First-principles data

Within r2SCAN, BCo2 [#140] is found to have a net spin moment of 0.90 Bohr magnetons per atom. Experimentally, BCo2 (I4/mcm) has a net moment of 0.54 μB/atom (at a low temperature, by magnetometry, on a single crystal).
Within r2SCAN, AgNiSe2 [#166] is found to have an antiferromagnetic ordering temperature of 309 K, a TMF of 391 K, a θCW of 315 K and a total magnon bandwidth W_mag of 332 meV.
Within r²SCAN+rVV10, C34H20F4O2 [P-1] is found to have an electron effective mass at 19° from the a axis of 2.1 mₑ and an effective mass of electrons at an angle of 13° to [1−10] of 7.6 mₑ.
Ag2CdSSe3Si [#8] was studied in r²SCAN+rVV10, where its occupied Se 4p band center relative to the valence band maximum equals -3.00 eV, its S 3p orbital occupancy per atom equals 4.9 and its occupied S 3p band center relative to the valence band maximum equals -3.57 eV.
Within r2SCAN, MnFe6Ge [P-6m2] (remark: elastically unstable) is found to have a theoretical density of 7.91 g cm⁻³.
Within r2SCAN, InCr3Te3 [P63/m] is found to have a density of states effective mass for electrons of 0.86 mₑ, a CB effective density of states at 300 K of 2e+19 cm^-3, an energy separation to the next conduction band of the same spin of 0.00 eV, an effective mass of a hole (m*h) of 2.6 mₑ, a density-of-states mass md* for holes of 6.0 mₑ and an effective density of states for holes at T = 300 K of 3.6e+20 cm^-3.
AlFeZn2 [#139] was studied in r2SCAN, where its normalized volume derivative of the magnetic moment, (V/M)(dM/dV) equals 1.32 and its bulk modulus of elasticity equals 119 GPa.
Within vdW-DF2, AlCuSe2 [#6] (P = 0.5 GPa) is found to have a lowest Γ-point phonon frequency excluding acoustic modes (imaginary reported as negative) of 17.93 cm-1.
Au4HfSc [#123] was studied in r2SCAN, where its average DOS within approximately ±0.2 eV of the Fermi level equals 0.237 states/eV per atom, its direction-averaged Drude plasma frequency equals 3.592 eV, its ωp (basal plane) equals 4.273 eV, its unscreened plasma frequency along c equals 1.484 eV, its direction-averaged ρλ equals 25.39 10⁻¹⁶ Ω m² and its ρ0λ within the basal plane equals 17.98 10⁻¹⁶ Ω m².
Within r2SCAN, O4S3Y4 [#38] (P = 1.5 GPa) is found to have a harmonic mean of the directional hole effective masses of 0.901 mₑ.
Within r2SCAN, PdScSn [#189] (uniaxial [0001] strain of -1%) is found to have a cell parameter a of 7.541 Å, a lattice parameter c of 3.553 Å, a theoretical density of 7.691 g cm⁻³, a mean distance to the closest neighbouring atom of 2.804 Å, a min. Pd–1NN distance of 2.736 Å and a longest Pd–neighbour distance in the first coordination sphere of 2.947 Å. When unstrained PdScSn (Fe2P type, P-62m) is measured, a = 7.471, c = 3.62 Å.
Within r²SCAN with HSE06 band edges, Si on Ga's site in alpha-Ga2O3 [R-3c] (in the growth that favours it most) (remark: further charges may be stable) is found to have a charge-state +1 formation energy (EF at the VB maximum) of -2.62 eV and a charge-state 0 formation energy (EF at the VB maximum) of 1.98 eV.
MnOSe [#62] was studied in r²SCAN+rVV10, where its elastic tensor component C44 equals 8.4 GPa, its elastic tensor component C55 equals 12.1 GPa and its elastic tensor component C66 equals 69.3 GPa.
Ca4NF5 [Immm] was studied in HSE06, where its computed direct band gap equals 3.57 eV and its computed band-gap energy (incl. SOC) equals 3.57 eV.
CdPb2SnTe4 [#160] (ε = +2% along [0001], all other strain components zero) was studied in HSE06, where its computed Eg equals 0.62 eV.
La3GaGe [Pmmn] was studied in r2SCAN, where its average imaginary part of the interband relative permittivity (800–2500 nm) equals 35.